Computed values

| crystal | symmetry | system | theory | remark | magnetic moment [μB/atom] | observed |
|---|---|---|---|---|---|---|
| C15b ZrNi5 | - | - | r2SCAN | - | 0.26 | - |
| rhombohedral HfZr3O | No. 146 | - | r2SCAN | - | 0.00 | - |
| hexagonal SrLa5Sn3 | No. 193 | - | r2SCAN | - | 0.39 | - |
| tetragonal Cs2CrClBr5 | No. 107 | - | LAK | - | 0.22 | - |
| cubic Pd7Cu | No. 225 | - | r2SCAN | - | 0.22 | - |
| monoclinic Y2NbS5 | No. 15 | - | r²SCAN+rVV10 | - | 0.00 | - |
| cubic LiMgPtCd | No. 216 | - | r²SCAN+rVV10 | - | 0.00 | - |
| monoclinic KTl2UTe4 | No. 10 | - | r²SCAN+rVV10 | - | 0.23 | - |
| tetragonal Hf5CrSb2 | No. 140 | - | r2SCAN | - | 0.00 | - |
| tetragonal Y2Mn3RuGe4 | No. 115 | - | r2SCAN | - | 0.31 | - |
| NaFePb2O6 | R3 | - | r2SCAN | - | 0.30 | - |
| rhombohedral Mn3Sn2S2 | No. 166 | - | r2SCAN | the magnetic order is undecided | 1.45 | - |
| 1T-niobium(IV) selenide | - | - | rev-vdW-DF2 | - | 0.00 | - |
| hexagonal UHg2(11-20) slab | No. 191 | 7.6 Å thick film | PBEsol | - | 1.09 | - |
| tetragonal MnIr4Al3 | No. 139 | - | r2SCAN | - | 0.00 | - |
| NaCl-type plutonium antimonide | - | (001) in-plane biaxial strain of +2.25%, no out-of-plane cell relaxation | r2SCAN | - | 2.50 | unstrained PuSb (Fm-3m): saturation moment per atom = 0.34 μB (single crystal, 5 K, SQUID magnetization) |
| MgV4O9 | P4/n | - | r²SCAN+U | - | 0.00 | - |
| orthorhombic CrZrTaC3 | No. 44 | - | PBEsol | - | 0.32 | - |
| monoclinic SrS3 (strontium trisulfide) | No. 7 | - | r2SCAN | - | 0.00 | - |
| triclinic Zr6RuO | No. 2 | - | r2SCAN | - | 0.00 | - |
| Sc4Bi2O | I4/mmm | - | r²SCAN+rVV10 | - | 0.00 | - |
| monoclinic CrGeF4 | No. 15 | - | PBE0 | not the ground state | 0.67 | - |
| tetragonal NbNiCo2 | No. 123 | - | AM05 | - | 0.15 | - |
| monoclinic Fe2V2O7 | No. 12 | - | r²SCAN+U | - | 0.00 | - |